Calculations on the tungsten molybdenum germanide WMo₂Ge₆ [Fmmm] with PBEsol+DMFT yield a Sommerfeld coefficient γ of 4.293 mJ/(mol K²).

With PBEsol+DMFT, we obtain for intermetallic TiNb₂Al [P4₂/mmc] (in the TiNb₂Sn lattice) a Sommerfeld coefficient γ of 16.380 mJ/(mol K²).

With PBEsol+DMFT, we obtain for intermetallic MgZrCo₄ [F4̄3m] a Sommerfeld coefficient γ of 33.738 mJ/(mol K²).

With PBEsol+DMFT, we obtain for MoWB [P4/mbm] a Sommerfeld coefficient γ of 5.064 mJ/(mol K²).

With PBEsol+DMFT, we obtain for Ni8Ge [I4/mmm] a Sommerfeld coefficient γ of 78.471 mJ/(mol K²).

Calculations on Ca4Hf3RuO12 [P4/mmm] with PBEsol+DMFT yield a Sommerfeld coefficient γ of 35.98 mJ/(mol K²).

With PBEsol+DMFT, we obtain for ordered FeGa₀.₂₅Al₀.₇₅ [Pmmm] a Sommerfeld coefficient γ of 12.226 mJ/(mol K²).

With PBEsol+DMFT, we obtain for Nb₄Hf₂CN₅ [P3m1] a Sommerfeld coefficient γ of 11.80 mJ/(mol K²).

Calculations on intermetallic LaPd₂Pt₂Ag [Imm2] with PBEsol+DMFT yield a Sommerfeld coefficient γ of 14.418 mJ/(mol K²).

Calculations on delafossite CoPdO₂ [R3̄m] (under +2.4% shear between [11̄00] and [0001]) with PBEsol+DMFT yield a Sommerfeld coefficient γ of 1.436 mJ/(mol K²). Measurements on unstrained CoPdO2 (R-3m) find a Sommerfeld coefficient of 1.28 mJ/(mol K²).

Calculations on intermetallic Y₂Ru₂Ga [Immm] with PBEsol+DMFT yield a Sommerfeld coefficient γ of 11.485 mJ/(mol K²).

With PBEsol+DMFT, we obtain for TiRhAs [P-62m] a Sommerfeld coefficient γ of 3.945 mJ/(mol K²).